compound  symmetry  case  method  volume [Å³ per atom]  experiment
Ca2AlGaTa2O10  C2  -  r2SCAN meta-GGA  13  -
tetragonal Cu₃AuPd₂  P4/mmm  -  GGA-PBEsol  13  -
tetragonal Pt₁₅Mn₄Nb  P4/mmm  -  r2SCAN meta-GGA  15  -
Mg2ZrRh4In  P4/mmm  -  GGA-PBEsol  16  -
monoclinic Mn₃Cu₂O₈  C2/m  -  r2SCAN+U  10  volume = 10.04 Å³/atom (diffraction)
monoclinic ordered Cd₀.₅Zn₀.₅Te₀.₂₅S₀.₇₅  Cm  -  r2SCAN+D4  24  -
monoclinic Hg₃Tl₂Se₄  C2/c  -  r2SCANh  29  volume = 27.26 Å³/atom (293 K, diffraction)
triclinic C₁₂H₈N₂Te₄  P-1  under 2 GPa pressure  HSE06+D3(BJ)  12  -
TaSnSSe3  P3m1  -  optB88-vdW  24  -
orthorhombic TaInO₄  Cmcm  -  TPSS  15  TaInO4 (P2/c): volume = 11.98 Å³/atom (diffraction)
monoclinic Cr₄Ge₃  C2/m  -  r2SCAN meta-GGA  16  -
monoclinic C₁₂H₈CuN₄O₂  P2₁  -  r2SCAN+rVV10  11  -